DFT results

In experiments on Cr (Im-3m) at ambient pressure, the linear thermal expansion coefficient is 6.2 10⁻⁶/K (273 to 373 K), the heat capacity is 23.4 J/(mol K) (293 K) and the standard entropy is 23.8 J/(mol K) (298.15 K, evaluated compilation). In experiments on Cr (bcc, Im-3m) at ambient pressure, the Grüneisen parameter is 0.94. At the PET-OMAD-S (machine-learned potential) level, Cr (Im-3m) (at 6 GPa) shows an average linear thermal expansion coefficient at room temperature of 8.232 ppm/K, a Gruneisen gamma at room temperature of 2.019, a Cp (300 K) of 22.23 J/(mol K) and a 298.15 K entropy of 21.97 J/(mol K).
Experimentally, PbSe (Fm-3m) has a linear thermal expansion coefficient of 20 10⁻⁶/K (NaCl type), a Grüneisen parameter of 1.65 (NaCl type), a heat capacity of 50.2 J/(mol K) (cubic, 298 K) and a standard entropy of 97.9 J/(mol K) (clausthalite, 298 K). At the PET-OMAD-S (machine-learned potential) level, rock-salt PbSe shows an average linear thermal expansion coefficient at room temperature of 21.92 ppm/K, a Gruneisen gamma at room temperature of 2.185, a Cp (300 K) of 51.34 J/(mol K) and a 298.15 K entropy of 105.36 J/(mol K).
In the lab, BN (F-43m) shows a linear thermal expansion coefficient of 1.15 10⁻⁶/K (300 K, handbook value) and a heat capacity of 15.79 J/(mol K) (c-BN, cubic, 298.15 K, adiabatic calorimetry). In the lab, BN (hexagonal, P63/mmc) shows a standard entropy of 14.8 J/(mol K) (298 K). According to GGA-PBE, zinc-blende BN has an average linear thermal expansion coefficient at room temperature of 1.794 ppm/K, a Gruneisen gamma at room temperature of 0.868, a Cp (300 K) of 16.564 J/(mol K) and a 298.15 K entropy of 6.750 J/(mol K).
Measurements on Sr (Fm-3m) find a linear thermal expansion coefficient of 22.5 10⁻⁶/K (298 K, CRC Handbook value), a Grüneisen parameter of 1.1 (298 K, approximate) and a heat capacity of 26.4 J/(mol K) (298 K). Measurements on Sr (α, Fm-3m) find a standard entropy of 52.3 J/(mol K) (298 K). According to GGA-PBEsol, bcc Sr has an average linear thermal expansion coefficient at room temperature of 27.24 ppm/K, a Gruneisen gamma at room temperature of 1.234, a Cp (300 K) of 26.33 J/(mol K) and a 298.15 K entropy of 54.93 J/(mol K).
At the GGA-PBEsol level, ScNi (Pm-3m, cubic) (at 4 GPa) shows an average linear thermal expansion coefficient at room temperature of 10.23 ppm/K, a Gruneisen gamma at room temperature of 1.541, a Cp (300 K) of 48.54 J/(mol K) and a 298.15 K entropy of 66.84 J/(mol K).
According to PET-OMAD-S (machine-learned potential), Mg8PbGe3 (Pm-3m, cubic) has an average linear thermal expansion coefficient at room temperature of 18.11 ppm/K, a Gruneisen gamma at room temperature of 1.459, a Cp (300 K) of 287.2 J/(mol K) and a 298.15 K entropy of 390.5 J/(mol K).
Measurements on MgAg (Pm-3m) find a linear thermal expansion coefficient of 21 10⁻⁶/K (293 K) and a heat capacity of 48.8 J/(mol K) (290 to 373 K). According to DFT-LDA, CsCl-type MgAg has an average linear thermal expansion coefficient at room temperature of 19.51 ppm/K, a Gruneisen gamma at room temperature of 2.077, a Cp (300 K) of 49.18 J/(mol K) and a 298.15 K entropy of 74.10 J/(mol K).
At the GGA-PBE level, Rb2IBr (P4/mmm, tetragonal) shows an average linear thermal expansion coefficient at room temperature of 48.91 ppm/K, a Gruneisen gamma at room temperature of 1.788, a Cp (300 K) of 106.92 J/(mol K) and a 298.15 K entropy of 237.52 J/(mol K).
In experiments on ZnTe (F-43m) at ambient pressure, the heat capacity is 49.78 J/(mol K) (300 K, handbook value) and the standard entropy is 82.12 J/(mol K) (298 K, from fit to measured heat capacities, calorimetry). In experiments on ZnTe (cubic, F-43m) at ambient pressure, the linear thermal expansion coefficient is 8.29 10⁻⁶/K (300 K). In experiments on ZnTe (zincblende, F-43m) at ambient pressure, the Grüneisen parameter is 0.07 (low-temperature limit, from thermal expansion). At the PET-OMAD-S (machine-learned potential) level, ZnTe (F-43m) (at 2 GPa) shows an average linear thermal expansion coefficient at room temperature of 6.046 ppm/K, a Gruneisen gamma at room temperature of 0.718, a Cp (300 K) of 48.00 J/(mol K) and a 298.15 K entropy of 80.36 J/(mol K).
As measured, LiBr (Fm-3m) has a linear thermal expansion coefficient of 49.8 10⁻⁶/K (293 K), a Grüneisen parameter of 1.88 (NaCl structure, 298 K, thermodynamic), a heat capacity of 48.94 J/(mol K) (298.15 K) and a standard entropy of 74.1 J/(mol K) (cubic, 298 K). At the GGA-PBEsol level, rock-salt LiBr (Fm-3m) shows an average linear thermal expansion coefficient at room temperature of 43.39 ppm/K, a Gruneisen gamma at room temperature of 1.913, a Cp (300 K) of 50.60 J/(mol K) and a 298.15 K entropy of 71.86 J/(mol K).
Measurements on NbC (Fm-3m) at ambient pressure find a linear thermal expansion coefficient of 6.65 10⁻⁶/K (293 to 1373 K), a heat capacity of 36.23 J/(mol K) (single crystal, 298 K) and a standard entropy of 36.401 J/(mol K) (298 K). According to GGA-PBEsol, rock-salt NbC (at 5 GPa) has an average linear thermal expansion coefficient at room temperature of 5.096 ppm/K, a Gruneisen gamma at room temperature of 1.863, a Cp (300 K) of 37.02 J/(mol K) and a 298.15 K entropy of 34.14 J/(mol K).
According to GGA-PBEsol, Nb2As3P (Cm) has an average linear thermal expansion coefficient at room temperature of 6.386 ppm/K, a Gruneisen gamma at room temperature of 1.270, a Cp (300 K) of 136.80 J/(mol K) and a 298.15 K entropy of 159.54 J/(mol K).
According to GGA-PBEsol, CuRhO2 (C2/m) has an average linear thermal expansion coefficient at room temperature of 4.035 ppm/K, a Gruneisen gamma at room temperature of 0.785, a Cp (300 K) of 74.76 J/(mol K) and a 298.15 K entropy of 79.76 J/(mol K).
At the GGA-PBEsol level, Al4SbAs3 (P-43m) shows an average linear thermal expansion coefficient at room temperature of 4.003 ppm/K, a Gruneisen gamma at room temperature of 0.528, a Cp (300 K) of 178.72 J/(mol K), a 298.15 K entropy of 233.76 J/(mol K) and a birefringence (n_e − n_o) of 0.000.
According to GGA-PBEsol, SrCaO2 (P4/mmm) has an average linear thermal expansion coefficient at room temperature of 14.78 ppm/K, a Gruneisen gamma at room temperature of 1.926, a Cp (300 K) of 90.20 J/(mol K) and a 298.15 K entropy of 100.48 J/(mol K).
According to GGA-PBEsol, B2 YZn (Pm-3m, cubic) has an average linear thermal expansion coefficient at room temperature of 12.14 ppm/K, a Gruneisen gamma at room temperature of 1.261, a Cp (300 K) of 50.62 J/(mol K) and a 298.15 K entropy of 83.98 J/(mol K).
As measured, KI (Fm-3m) has a linear thermal expansion coefficient of 42.6 10⁻⁶/K (313 K), a Grüneisen parameter of 1.539 (rock salt, single crystal, 298 K, ultrasonic pulse), a heat capacity of 12.61 cal/(mol K) (298 K) and a standard entropy of 106 J/(mol K) (298 K). According to GGA-PBEsol, NaCl-type KI has an average linear thermal expansion coefficient at room temperature of 40.90 ppm/K, a Gruneisen gamma at room temperature of 1.576, a Cp (300 K) of 52.14 J/(mol K) and a 298.15 K entropy of 106.80 J/(mol K).
According to GGA-PBEsol, HfZr3N4 (Pm-3m, cubic) has an average linear thermal expansion coefficient at room temperature of 6.089 ppm/K, a Gruneisen gamma at room temperature of 1.789, a Cp (300 K) of 160.08 J/(mol K) and a 298.15 K entropy of 157.12 J/(mol K).
Experimentally, V (Im-3m) has a linear thermal expansion coefficient of 8.4 10⁻⁶/K (298 K), a Grüneisen parameter of 1.3, a heat capacity of 24.8 J/(mol K) (bcc, 298 K) and a standard entropy of 7.05 cal/(mol K) (bcc, 298 K). At the GGA-PBEsol level, body-centered cubic V shows an average linear thermal expansion coefficient at room temperature of 8.120 ppm/K, a Gruneisen gamma at room temperature of 1.538, a Cp (300 K) of 24.59 J/(mol K) and a 298.15 K entropy of 30.02 J/(mol K).
According to PET-OMAD-S (machine-learned potential), Na4Mg3ZnAs4 (I-42m, tetragonal) has an average linear thermal expansion coefficient at room temperature of 24.29 ppm/K, a Gruneisen gamma at room temperature of 1.392, a Cp (300 K) of 291.7 J/(mol K) and a 298.15 K entropy of 422.5 J/(mol K).
According to PET-OMAD-S (machine-learned potential), CoOsAl2 (P4/mmm, tetragonal) has an average linear thermal expansion coefficient at room temperature of 8.139 ppm/K, a Gruneisen gamma at room temperature of 1.748, a Cp (300 K) of 88.72 J/(mol K) and a 298.15 K entropy of 97.72 J/(mol K).
Experiment gives KH (Fm-3m) a linear thermal expansion coefficient of 31.9 10⁻⁶/K (295 to 543 K, in situ synchrotron powder XRD) and a heat capacity of 37.91 J/(mol K). According to GGA-PBEsol, KH (Fm-3m) (remark: doubtful) has an average linear thermal expansion coefficient at room temperature of 36.34 ppm/K, a Gruneisen gamma at room temperature of 1.136, a Cp (300 K) of 39.18 J/(mol K) and a 298.15 K entropy of 50.46 J/(mol K).
According to DFT-LDA, Ba2SeS (P4/mmm, tetragonal) has an average linear thermal expansion coefficient at room temperature of 12.38 ppm/K, a Gruneisen gamma at room temperature of 1.421, a Cp (300 K) of 98.48 J/(mol K) and a 298.15 K entropy of 167.80 J/(mol K).
According to PET-OMAD-S (machine-learned potential), CsRb3Br4 (Pm-3m, cubic) has an average linear thermal expansion coefficient at room temperature of 40.52 ppm/K, a Gruneisen gamma at room temperature of 1.690, a Cp (300 K) of 210.00 J/(mol K) and a 298.15 K entropy of 448.48 J/(mol K).